Simulation summary

Ca-Ni-Ga compound CaNiGa₃ (space group I4mm, No. 107) by r²SCAN => average Bader charge of Ca 1.39 e, average Bader charge of Ni -0.72 e, average Bader charge of Ga -0.22 e
LiFeO2 (space group Pna21) by r2SCAN+U => maximum sphere-projected spin moment 3.71 Bohr magnetons, average spin splitting within 1 eV below the valence band maximum 0.021 eV, mean spin splitting ⟨ΔEs⟩ of the empty bands (lowest 1 eV) 0.008 eV, stabilization energy of the best altermagnetic state over the best competing magnetic state 49 meV per magnetic atom [lab value: LiFeO2 (tetragonal, I41/amd): ordered moment 4.5 μB (for Fe, 77 K)]
strontium silver fluoride (SrAg₂F₈) (space group I422, No. 97) by r2SCAN + SOC => Seebeck coefficient Sa of the undoped material at 900 K 812 uV/K, Sc (undoped, 900 K) -804 uV/K
Fe₅Ge₃O₁₂ (space group Fdd2, No. 43) by r2SCAN+U => pressure derivative of the band gap -12.9 meV/GPa, computed band-gap deformation potential dE_g/d ln V 2.07 eV, computed volume deformation potential of the minimum direct band gap 2.01 eV, d ln μ/d ln V of the magnetic moment μ 0.05, bulk modulus under hydrostatic loading 160 GPa
Hf-Ta-Ni compound Hf₃TaNi₂ (space group Fmm2, No. 42) by r²SCAN => ωp 2.74 eV, square root of the mean-square Fermi velocity 2.62 ×10⁵ m/s, electrical resistivity times electron MFP 18.3 ×10⁻¹⁶ Ω m², minimum unscreened plasma frequency 2.25 eV, max. plasma freq. 3.14 eV, resistivity–mean free path product along the best axis 14.0 ×10⁻¹⁶ Ω m²
strontium zinc sulfide (SrZnS₂) (space group Pnma, No. 62) by r²SCAN => number of 3d electrons per zinc atom in filled states 10, occupied Zn 3d band centre relative to the VBM -5.97 eV, number of 3p electrons per sulfur atom in filled states 5.4, occupied S 3p band centre relative to the VBM -1.71 eV
V-Cu-Ga compound V₂CuGa (space group Ama2, No. 40) by r²SCAN => enthalpy of formation -0.01 eV/atom
Pt-Sn compound PtSn₂ (space group P2₁/c, No. 14) by HSE06 => computed energy gap 0.00 eV
Y15Ag16SbSe32 (space group P1), (11-1) surface by PBEsol => specific surface energy 0.54 J/m^2
IrNi (space group I41/amd), (001) surface, 7.5 Å film by LDA => electron work function 5.27 eV
Sc-Ti-Al compound ScTiAl₆ (space group P4/mmm, No. 123) by AM05 => computed energy gap 0.00 eV
silver aluminum telluride (Ag₂AlTe₃) (space group Cc, No. 9) by r2SCAN+rVV10 => electric field gradient Vzz at Al -0.75 ×10²¹ V/m², η of the EFG at Al 0.85, abs(CQ) for Al 2.65 MHz, highest ν_NQR(Al) 0.719 MHz
Pb₂O(SeO₄) (space group C2/m, No. 12), positive charge carriers (holes) by HSE06 + SOC => peak thermoelectric power factor per relaxation time at room temperature 9.8 ×10¹⁰ W/(m K² s), peak thermoelectric power factor per relaxation time at 600 K 18 ×10¹⁰ W/(m K² s), peak thermoelectric power factor per relaxation time at 900 K 26 ×10¹⁰ W/(m K² s)
ordered Zr₀.₅Ti₀.₅GeO₄ (space group Immm, No. 71), at 5 gigapascals by PBEsol => lowest optical phonon frequency at Γ (imaginary shown as negative) 35.02 cm⁻¹
hafnium rhenium oxide (Hf₉Re₄O₃) (space group P6₃/mmc, No. 194) by r2SCAN+rVV10 => total magnetic moment per atom 0.00 μ_B/atom
Ba2Au3Ga4Sn (space group P-4m2) by r²SCAN => density of states at the Fermi level with spin-orbit coupling 0.46 per eV per atom
huntite-type LaFe₃(BO₃)₄, temp. 300 K by r2SCAN+U => frequency below which phonons contribute 50% of κL 82 cm⁻¹, frequency below which phonons contribute 90% of κL 214 cm⁻¹
pyrite-type CdSe2 (space group Pa-3) by r2SCAN+rVV10 => modulus of rigidity (G) 22.5 GPa, elastic modulus 60.1 GPa, transverse contraction ratio 0.33, density 6.14 g/cc, bulk modulus under hydrostatic loading 60.5 GPa, universal anisotropy 0.05
Mg-Ag-Pd-Zn compound Mg₂Ag₃PdZn₂ (space group Fmmm, No. 69) by PBEsol => density 8.004 g/cc, average distance from each atom to its closest neighbor 2.758 Å, lattice parameter along the a axis 7.154 Å, cell length b 8.398 Å, c-axis lattice parameter 8.417 Å, mean separation ⟨d⟩ between silver and its 12 closest neighbors 2.831 Å
alpha-ZnP2O6 (space group C2/c), N on O's site, site 8f at 0.15 0.49 0.46 by r2SCAN with HSE06 band edges (remark: further charges may be stable) => PL band width W(300 K) for electron capture by the 0 state 0.89 eV
NaSbH₂Cl₈ (space group C2/m, No. 12) by r2SCAN+rVV10 => number of 5s electrons per antimony atom in filled states 1.3, occupied Sb 5s band centre relative to the VBM -10.06 eV, number of 5p electrons per antimony atom in filled states 2.2, number of 1s electrons per hydrogen atom in filled states 0.4, occupied H 1s band centre relative to the VBM -4.83 eV, number of 3p electrons per chlorine atom in filled states 5.4
magnesium zinc selenide (MgZn₂Se₃) (space group Cc, No. 9), temp. 300 K by r²SCAN => size of cubic forces relative to harmonic forces in per cent for classical thermal motion 21, four-phonon percentage of the total scattering rate of heat-carrying phonons 14
Sc₂SiSe (space group I4₁/amd, No. 141), temperature: 300, grain: 20 by Boltzmann equation in r2SCAN+rVV10 (remark: without scattering by electrons; metallic, and in good metals electrons carry most of the heat; the lattice part leaves out scattering by electrons, so may be too high) => r2SCAN BTE lattice thermal conductivity at room temperature, averaged over x, y and z 23.79 W m-1 K-1, smallest principal value of the lattice thermal conductivity tensor at room temperature from the Boltzmann transport equation with r²SCAN 18.37 W m-1 K-1, max/min LTC anisotropy at room temperature (DFT-r2SCAN + BTE) 1.44, average κ_lat (r2SCAN+vdW, 300 K, grain size 20 nm) 8.15 W m-1 K-1
Ba-Pd-Pt-Au compound Ba₈PdPt₂Au (space group P2/m, No. 10) by r²SCAN => electric field gradient Vzz at Pd 1.58 ×10²¹ V/m², η of the EFG at Pd 0.71, abs(CQ) for Pd 25.1 MHz, highest ν_NQR(Pd) 6.98 MHz
lutetium nickel boride (Lu₅Ni₁₉B₆) (space group P6/mmm, No. 191) by r²SCAN => atomic volume 11.6 Å³ per atom [lab value: volume 12.10 Å³/atom (diffraction)]
rhombohedral ZnPtF₆ (011̄2) deposited on monoclinic ZrS₃ (001) by r2SCAN+rVV10 => work of separation 0.20 J/m^2, minimum interfacial distance 2.80 Å, interface dipole 0.32 eV
Cr-Mn-Ni compound CrMn₂Ni (space group P4/mmm, No. 123) by r²SCAN => average atomic basin volume of chromium from Bader analysis 13.0 Å^3, average atomic basin volume of manganese from Bader analysis 12.6 Å^3, average atomic basin volume of nickel from Bader analysis 14.1 Å^3
zinc tin selenide (Zn₂SnSe₄) (space group I4̄, No. 82) by r2SCAN+rVV10 and r2SCAN => stiffness matrix element C11 62.5 GPa, stiffness matrix element C12 37.4 GPa, stiffness matrix element C13 31.8 GPa, stiffness matrix element C33 61.9 GPa, stiffness matrix element C44 32.0 GPa, stiffness matrix element C66 38.6 GPa
lanthanum copper silicide (LaCuSi) (space group P6₃/mmc, No. 194) by r²SCAN => enthalpy of formation -0.67 eV/atom
NiIr2Cu (space group P4mm) by r²SCAN => η of the EFG at Ni 0.00, electric field gradient Vzz at Cu 0.79 ×10²¹ V/m², η of the EFG at Cu 0.00
rubidium beryllium plutonium chloride (RbBe₂PuCl₈) (space group R3̄, No. 148) by r2SCAN+U => Pu local moment 4.74 Bohr magnetons
Eu-Au-In compound EuAuIn (space group Pnma, No. 62), neutral Eu vacancy defect, Eu-rich by r²SCAN => unrelaxed formation energy E_f 2.69 eV, change in net magnetisation 7.1 Bohr magnetons